Computed values

At the HSE06 level, zinc-blende ZnO shows a calculated bandgap energy of 2.38 eV. When it is measured, the band gap is 3.27 eV (zinc blende). At the r2SCAN level, In3AgPd2Y3 [P-62m] shows a G-modulus of 38.0 GPa, a Young's modulus of 99.7 GPa, a Poisson's coefficient ν of 0.31, a theoretical density of 7.76 g/cc, a K of 88.1 GPa and a universal anisotropy of 0.99. According to r2SCAN+rVV10, EuKS2 [R-3m] has a Eu-5d N(EF) per eV per Eu atom of 0.035, a Eu-4f N(EF) per eV per Eu atom of 1.77 and a S-3p N(EF) per eV per S atom of 0.39. According to LDA, HgAlSc2 [Fm-3m] (remark: without LO-TO splitting) has a highest-frequency Γ mode without LO–TO splitting of 263 cm^-1. According to r2SCAN, GaAu5Sb [P4/mmm] has a plasma frequency ωp of 6.11 eV, an rms band velocity at the Fermi level of 9.50 ×10⁵ m/s, an interconnect figure of merit ρλ of 12.9 ×10⁻¹⁶ Ω m², a minimum plasma energy ħω_p of 5.57 eV, a max. plasma freq. of 6.37 eV and a resistivity–mean free path product along the best axis of 11.9 ×10⁻¹⁶ Ω m². According to r2SCAN, Al2Ru2SrB [P4/mmm] has a plasma frequency ωp of 3.87 eV, an rms band velocity at the Fermi level of 5.13 ×10⁵ m/s, an interconnect figure of merit ρλ of 17.3 ×10⁻¹⁶ Ω m², a minimum plasma energy ħω_p of 3.74 eV, a max. plasma freq. of 3.93 eV and a resistivity–mean free path product along the best axis of 16.5 ×10⁻¹⁶ Ω m². According to r2SCAN+rVV10 with HSE06 band edges, N_O in Te4O9 [R-3] (site (0.03, 0.77, 0.55), multiplicity 18, Wyckoff letter f) (remark: further charges may be stable) has a FWHM at 300 K of the luminescence from electron capture by a centre of charge 0 of 0.62 eV. According to HSE06+SOC, chalcopyrite InAgTe2 has an undoped Seebeck coefficient at 600 K of -444 uV/K and an undoped Seebeck coefficient at 900 K of -287 uV/K. At the r2SCAN+rVV10 level, Mn4NbZr [R3m] shows a theoretical density of 7.22 g/cc, a ΔE vs. competing phases of 58 meV atom⁻¹, a cohesive energy Ec of 4.50 eV/atom and a density of states at the Fermi level of 0.68 per eV per atom. According to r2SCAN+rVV10, BaTi2O5(001) (C2) covered by HfGe2(021) (Cmcm) (remark: this method failed a lab check: work of separation) has a work of separation of 0.57 J/m^2. At the r2SCAN level, Ag6Sc5Ca [Immm] shows a number of electrons in occupied 3d states per Sc atom of 1.9, an occupied Sc 3d band center relative to the Fermi level of -1.68 eV, a number of electrons in occupied 4d states per Ag atom of 9.8 and an occupied Ag 4d band center relative to the Fermi level of -5.31 eV. According to PBEsol+SOC, PtRhSb2 [P-3m1] has a resistivity at 300 K with current parallel to a of 20 micro-ohm cm and a c-axis resistivity at 300 K of 29 micro-ohm cm. At the HSE06 level, C3H10Br3NSn [P21] shows a calculated Eg^dir of 3.22 eV, a calculated band-gap energy (incl. SOC) of 2.99 eV and a calculated spin-orbit-corrected direct band-gap energy of 2.99 eV. At the evGW@r2SCAN level, BaTiAs2O8 [C2/m] shows a calculated bandgap energy of 6.50 eV. At the r2SCAN+U level, Nb2MnCa2O8 [C2/c] shows an elastic stiffness C11 of 152 GPa, an elastic stiffness C12 of 90.0 GPa, an elastic stiffness C13 of 74.8 GPa, an elastic stiffness C22 of 159 GPa, an elastic stiffness C23 of 105 GPa and an elastic stiffness C33 of 236 GPa. According to GFN1-xTB (tight binding), BeSe [P42/mnm] (-1% uniaxial deformation along [001]) (remark: without LO-TO splitting) has a highest-frequency Γ mode without LO–TO splitting of 616 cm^-1. Experimentally, BeSe (F-43m) has a highest zone-centre phonon of 501 cm⁻¹ (film, Raman scattering). At the r2SCAN+SOC level, hole transport in TiK2S3 [C2/c] shows a thermopower S with 1e+18 carriers/cm³ at 900 K of 720 uV/K, a thermopower S with 1e+19 carriers/cm³ at 900 K of 526 uV/K, a thermopower S with 1e+20 carriers/cm³ at 900 K of 329 uV/K and a thermopower S with 1e+21 carriers/cm³ at 900 K of 143 uV/K. At the r2SCAN+rVV10 shifted to the HSE06 gap level, U2CdRb2Te6 [C2/m] shows a photon energy at which the direct absorption coefficient reaches 10 μm⁻¹ of 1.89 eV and a photovoltaic efficiency limit of a 0.5 μm film from direct optical transitions of 24.0 %. At the r2SCAN level, Tl2Mn2SnS6 [C2/m] shows a zz component of the Sn electric-field-gradient tensor in its principal axis system of -3.68 ×10²¹ V/m² and a tin electric field gradient (EFG) asymmetry parameter of 0.33. At the r2SCAN+rVV10 level, TiPbO3 [C2/m] shows a ⟨q_Bader⟩(Pb) of 1.37 e, a ⟨q_Bader⟩(Ti) of 2.33 e and a ⟨q_Bader⟩(O) of -1.23 e. At the r2SCAN level, mohite (SnCu2S3) shows a number of electrons in occupied 3d states per Cu atom of 9.7, an occupied Cu 3d band center relative to the Fermi level of -2.23 eV, a number of electrons in occupied 5s states per Sn atom of 1.3, an occupied Sn 5s band center relative to the Fermi level of -9.11 eV, a number of electrons in occupied 5p states per Sn atom of 1.9 and a number of electrons in occupied 3p states per S atom of 4.8. According to BEEF-vdW, Bi2AuCuBa4 [P4/mmm] (remark: without LO-TO splitting) has a highest-frequency Γ mode without LO–TO splitting of 101 cm^-1. At the r2SCAN level, the O(1s) photoemission peak of Mo2Y5O12 [C2/m] (reference: IrO2, in space group 136) shows an initial-state core-level shift of -1.38 eV. At the LDA level, Cd2MgS3 [P3m1] (biaxially strained by -1% in the (0001) plane) shows an elastic strain energy of 1.446 meV atom⁻¹ and an average in-plane stress (tensile positive) of -1.010 GPa.